Simulation summary

- LiYbAs [P6̄2m]: r2SCAN+rVV10 calculated band gap 0.00 eV
- AlBP₂ [P4̄m2], +1% axial strain in the [100] direction: PBE0 calculated band gap 2.12 eV
- Ni₃Y₂S₂ [R3̄m], in the Ni₃In₂S₂ lattice: GGA-PBEsol calculated band gap 0.00 eV
- stishovite (SiO2) [P42/mnm], +1% uniaxial strain along [100]: GGA-PBE calculated band gap 5.46 eV; vs expt.: unstrained SiO2 (P42/mnm): optical gap 8.75 eV (single crystal, 290 K, optical absorption threshold)